Computed values

Formula & Space group & System & Method & Remark & Result & lab value \\
\hline
BeZnGe₂As₄ & I4̄2m & - & HSE06 with spin–orbit coupling & - & intrinsic electrical conductivity in the a direction divided by the relaxation time at 300 K 0.00085 ×10¹⁸ per Ω m s; intrinsic electrical conductivity in the a direction divided by the relaxation time at 600 K 0.095 ×10¹⁸ per Ω m s; intrinsic electrical conductivity in the a direction divided by the relaxation time at 900 K 0.63 ×10¹⁸ per Ω m s; undoped electrical conductivity over relaxation time along the c axis at 300 K 0.00069 ×10¹⁸ per Ω m s; undoped electrical conductivity over relaxation time along the c axis at 600 K 0.080 ×10¹⁸ per Ω m s; undoped electrical conductivity over relaxation time along the c axis at 900 K 0.54 ×10¹⁸ per Ω m s & - \\
amorphous Ti89Si11 oxide & - & - & r2SCAN+rVV10 & a learned potential made the glass & harmonic specific heat at 500 K 0.833 kJ/(kg K); harmonic specific heat at 600 K 0.868 kJ/(kg K) & - \\
InS & R3̄m & - & r²SCAN & - & calculated energy gap 0.38 eV & InS (Pnnm): band gap 1.9 eV (single crystal, 300 K, optical measurements) \\
Ti2Ni2GaSb & I-42d & - & r²SCAN & - & u_rms,∥c(Sb, 298 K) 0.063 Å; rms vibrational amplitude of antimony in a direction perpendicular to c at 298 K 0.061 Å & - \\
MnZr₄S₈ & F4̄3m & - & r²SCAN & - & compression modulus 60 GPa & - \\
TmCuPb & P6₃mc & hole carriers & HSE & - & Seebeck coefficient at 900 K and a carrier concentration of 1e+18 cm⁻³ -26 μV/K; Seebeck coefficient at 900 K and a carrier concentration of 1e+19 cm⁻³ -26 μV/K; Seebeck coefficient at 900 K and a carrier concentration of 1e+20 cm⁻³ -25 μV/K; Seebeck coefficient at 900 K and a carrier concentration of 1e+21 cm⁻³ 1 μV/K & - \\
M-YTaO₄ & C2/c & 4.5 GPa & HSE & - & lowest Γ-point phonon frequency excluding acoustic modes (imaginary reported as negative) 122.7 cm⁻¹ & - \\
Zr₁₀Al₃Sb₃ & P6̄2m & - & r²SCAN & - & ε″ (interband, 0.5 eV) 36; ε″ (interband, 0.75 eV) 37; ε″ (interband, 1 eV) 30; ε″ (interband, 1.25 eV) 29; ε″ (interband, 1.5 eV) 25; ε″ (interband, 2 eV) 22 & - \\